{"compound": "NbMnIr₂", "space_group": "#123", "method": "r²SCAN", "elastic shear modulus [GPa]": 106, "tensile modulus [GPa]": 276, "Poisson coefficient": 0.30, "theoretical density [g/cm^3]": 14.9, "bulk modulus (K) [GPa]": 216, "Ranganathan–Ostoja-Starzewski anisotropy index": 0.62}
{"compound": "Cu4Zn5Ga", "space_group": "C2/m", "method": "r²SCAN", "elastic shear modulus [GPa]": 37.6, "tensile modulus [GPa]": 101, "Poisson coefficient": 0.35, "theoretical density [g/cm^3]": 7.88, "bulk modulus (K) [GPa]": 111, "Ranganathan–Ostoja-Starzewski anisotropy index": 1.4}
{"compound": "Zr₅CoSb₃", "space_group": "#193", "method": "GGA-PBEsol", "elastic shear modulus [GPa]": 70, "tensile modulus [GPa]": 177}
{"compound": "SmCOB", "space_group": "#8", "method": "r²SCAN+rVV10", "elastic shear modulus [GPa]": 41, "tensile modulus [GPa]": 109}
{"compound": "NbRh2Cu", "space_group": "P4/mmm", "method": "r²SCAN", "elastic shear modulus [GPa]": 105, "tensile modulus [GPa]": 275, "Poisson coefficient": 0.31, "theoretical density [g/cm^3]": 10.7, "bulk modulus (K) [GPa]": 239, "Ranganathan–Ostoja-Starzewski anisotropy index": 0.43}
{"compound": "chromium monoboride", "space_group": "#63", "lab value": "density 6.05 g/cm³ (orthorhombic (ξ), pycnometry), bulk modulus 269 GPa (powder, X-ray diffraction under hydrostatic compression)", "method": "r²SCAN", "elastic shear modulus [GPa]": 240, "tensile modulus [GPa]": 562, "Poisson coefficient": 0.17, "theoretical density [g/cm^3]": 6.31, "bulk modulus (K) [GPa]": 285, "Ranganathan–Ostoja-Starzewski anisotropy index": 0.07}
{"compound": "Sc₂Mg₇", "space_group": "#162", "method": "r²SCAN", "elastic shear modulus [GPa]": 25.2, "tensile modulus [GPa]": 63.1, "Poisson coefficient": 0.25, "theoretical density [g/cm^3]": 2.06, "bulk modulus (K) [GPa]": 42.2, "Ranganathan–Ostoja-Starzewski anisotropy index": 3.4}
{"compound": "Ba₃Ga₃Si", "space_group": "#44", "method": "r²SCAN", "elastic shear modulus [GPa]": 20, "tensile modulus [GPa]": 50}
{"compound": "LaVO4", "space_group": "P21/c", "lab value": "bulk modulus 106 GPa (equation of state)", "method": "r²SCAN", "elastic shear modulus [GPa]": 42.5, "tensile modulus [GPa]": 112, "Poisson coefficient": 0.32, "theoretical density [g/cm^3]": 5.04, "bulk modulus (K) [GPa]": 105, "Ranganathan–Ostoja-Starzewski anisotropy index": 0.98}
{"compound": "La₂NiRh₃", "space_group": "#166", "method": "r²SCAN", "elastic shear modulus [GPa]": 39.8, "tensile modulus [GPa]": 109, "Poisson coefficient": 0.37, "theoretical density [g/cm^3]": 9.91, "bulk modulus (K) [GPa]": 137, "Ranganathan–Ostoja-Starzewski anisotropy index": 0.75}
{"compound": "nickel disilicide", "space_group": "#64", "lab value": "NiSi2 (Fm-3m): density 4.86 g/cm³", "method": "r²SCAN", "elastic shear modulus [GPa]": 83.5, "tensile modulus [GPa]": 214, "Poisson coefficient": 0.28, "theoretical density [g/cm^3]": 5.03, "bulk modulus (K) [GPa]": 165, "Ranganathan–Ostoja-Starzewski anisotropy index": 0.08}
{"compound": "LaFe4Si", "space_group": "Cmmm", "method": "r²SCAN", "elastic shear modulus [GPa]": 62.2, "tensile modulus [GPa]": 157, "Poisson coefficient": 0.26, "theoretical density [g/cm^3]": 6.95, "bulk modulus (K) [GPa]": 109, "Ranganathan–Ostoja-Starzewski anisotropy index": 0.24}
{"compound": "Ni₃Pd₅Cu₄", "space_group": "#123", "method": "r²SCAN", "elastic shear modulus [GPa]": 50, "tensile modulus [GPa]": 139}
{"compound": "Li2CuSb", "space_group": "F-43m", "method": "GGA-PBEsol", "elastic shear modulus [GPa]": 39, "tensile modulus [GPa]": 97}
{"compound": "Ba4Sn11OsO16", "space_group": "P1", "method": "r²SCAN", "elastic shear modulus [GPa]": 18, "tensile modulus [GPa]": 45}
{"compound": "C12H10Br2N2Zn", "space_group": "P-1", "method": "r²SCAN+rVV10", "elastic shear modulus [GPa]": 4.6, "tensile modulus [GPa]": 12.3, "Poisson coefficient": 0.33, "theoretical density [g/cm^3]": 2.14, "bulk modulus (K) [GPa]": 11.5, "Ranganathan–Ostoja-Starzewski anisotropy index": 2.9}
{"compound": "WRe2I9", "space_group": "P21/m", "method": "r²SCAN+rVV10", "elastic shear modulus [GPa]": 9, "tensile modulus [GPa]": 23}
{"compound": "Y₇Ir₂S₂", "space_group": "#44", "method": "r²SCAN", "elastic shear modulus [GPa]": 36.4, "tensile modulus [GPa]": 93.7, "Poisson coefficient": 0.29, "theoretical density [g/cm^3]": 6.71, "bulk modulus (K) [GPa]": 72.0, "Ranganathan–Ostoja-Starzewski anisotropy index": 0.41}
{"compound": "Sr₂Zn₇", "space_group": "#166", "method": "r²SCAN", "elastic shear modulus [GPa]": 28.0, "tensile modulus [GPa]": 71.8, "Poisson coefficient": 0.28, "theoretical density [g/cm^3]": 5.98, "bulk modulus (K) [GPa]": 55.0, "Ranganathan–Ostoja-Starzewski anisotropy index": 0.22}
{"compound": "Rb2Cu(H2P2O7)2·2H2O", "space_group": "P-1", "method": "r²SCAN", "elastic shear modulus [GPa]": 11.0, "tensile modulus [GPa]": 27.8, "Poisson coefficient": 0.26, "theoretical density [g/cm^3]": 2.73, "bulk modulus (K) [GPa]": 17.0, "Ranganathan–Ostoja-Starzewski anisotropy index": 2.5}
{"compound": "Sr4As2Te", "space_group": "Fd-3m", "method": "r²SCAN+rVV10", "elastic shear modulus [GPa]": 6.1, "tensile modulus [GPa]": 17.1, "Poisson coefficient": 0.41, "theoretical density [g/cm^3]": 3.63, "bulk modulus (K) [GPa]": 30.6, "Ranganathan–Ostoja-Starzewski anisotropy index": 3.5}
{"compound": "CoFe₃Rh₈O₁₆", "space_group": "#115", "method": "r²SCAN+U", "elastic shear modulus [GPa]": 54, "tensile modulus [GPa]": 147}
{"compound": "Zn₄Ti₃Ge₃O₁₆", "space_group": "#155", "method": "r²SCAN", "elastic shear modulus [GPa]": 59, "tensile modulus [GPa]": 157}
{"compound": "Ta₂NbRh", "space_group": "#40", "method": "r²SCAN", "elastic shear modulus [GPa]": 110, "tensile modulus [GPa]": 285, "Poisson coefficient": 0.29, "theoretical density [g/cm^3]": 13.6, "bulk modulus (K) [GPa]": 230, "Ranganathan–Ostoja-Starzewski anisotropy index": 0.63}